First-principles data

Y<sub>2</sub>N (P-3m1) / PBEsol / volume: 20.5 Å³ per atom
Ba3Fe2PtO9 (C2/m) / r²SCAN / volume: 12.7 Å³ per atom
MgMo<sub>2</sub>O<sub>4</sub> (Fd-3m), P = 12 GPa / HSE06 / volume: 10.4 Å³ per atom
Li<sub>8</sub>NpSe<sub>6</sub> (R-3) / r²SCAN / volume: 19.9 Å³ per atom
Cu<sub>2</sub>CdVS<sub>2</sub>Se<sub>2</sub> (Fmm2) / PBEsol / volume: 20.5 Å³ per atom
GaAl<sub>3</sub>P<sub>2</sub>Sb<sub>2</sub> (Cm), +1% (001) biaxial strain / r²SCAN / volume: 24.9 Å³ per atom
SrAu<sub>2</sub>Si<sub>2</sub> (I4/mmm) / optPBE-vdW / volume: 20.6 Å³ per atom; vs experiment: volume = 19.36 Å³/atom (diffraction)
Cu2ZnSiS2Se2 (Fmm2) / r²SCAN / volume: 19.4 Å³ per atom
Ca<sub>6</sub>S<sub>5</sub>Se (C2/m), P = 8 GPa / PBEsol / volume: 20.5 Å³ per atom
ErH2(BH4) (P-1) / r2SCAN+rVV10 / volume: 8.1 Å³ per atom
BaTa<sub>5</sub>Ni<sub>3</sub> (Cmme) / r²SCAN / volume: 22.1 Å³ per atom
Mg4Cu4As3P (I4mm) / r²SCAN / volume: 16.0 Å³ per atom
HgMg<sub>3</sub>STe<sub>3</sub> (Amm2) / r²SCAN / volume: 31.4 Å³ per atom
Ca<sub>3</sub>YPd<sub>8</sub> (R3m) / r²SCAN / volume: 18.8 Å³ per atom
Sc4Zr2Ga3N3 (C2/c) / r²SCAN / volume: 15.9 Å³ per atom
LiSc<sub>2</sub>Al<sub>5</sub> (I4/mmm) / r2SCAN+rVV10 / volume: 17.2 Å³ per atom
Sm<sub>3</sub>AuO<sub>6</sub> (P-1) / r²SCAN / volume: 14.5 Å³ per atom; vs experiment: volume = 14.46 Å³/atom (diffraction)
CaInSeS (R3m) / SevenNet-0 (machine-learned potential) / volume: 25.5 Å³ per atom
ZrFe4Sn (F-43m) / r²SCAN / volume: 15.0 Å³ per atom
Cs2HfO3 (Cmce) / r²SCAN / volume: 24.6 Å³ per atom
LaPt<sub>3</sub>P (P4mm) / PET-MAD-S 1.6 (machine-learned potential) / volume: 18.5 Å³ per atom
Rb<sub>2</sub>Li<sub>2</sub>CeO<sub>4</sub> (C2/m) / r²SCAN / volume: 15.3 Å³ per atom
RuPSe (P2<sub>1</sub>/c) / r²SCAN / volume: 16.4 Å³ per atom
LaNi<sub>3</sub>ZnAl (P2/m) / HSE06 / volume: 15.7 Å³ per atom
vuorelainenite (MnV<sub>2</sub>O<sub>4</sub>) / BEEF-vdW / volume: 11.1 Å³ per atom; vs experiment: volume = 11.04 Å³/atom (diffraction)
CoTaTe2 (P3m1) / r2SCAN+rVV10 / volume: 23.7 Å³ per atom; vs experiment: CoTaTe2 (P21/c): volume = 22.21 Å³/atom (298 K, diffraction)
Y<sub>3</sub>Sc<sub>3</sub>CoIn<sub>2</sub> (P-62m) / r²SCAN / volume: 25.0 Å³ per atom
Sr<sub>3</sub>Cu<sub>4</sub>Zn<sub>2</sub> (C2/m) / r²SCAN / volume: 23.1 Å³ per atom
C15 TaV<sub>2</sub>, +0.8% (111) biaxial strain / PET-MAD-S 1.6 (machine-learned potential) / volume: 15.0 Å³ per atom; vs experiment: unstrained TaV2 (Fd-3m): volume = 15.29 Å³/atom (diffraction)
La<sub>15</sub>In<sub>4</sub>Ga (P4/mmm) / r²SCAN / volume: 32.2 Å³ per atom
MnCrB<sub>2</sub> (Amm2) / HISS / volume: 8.8 Å³ per atom
LaYNiCu (Amm2) / r²SCAN / volume: 22.3 Å³ per atom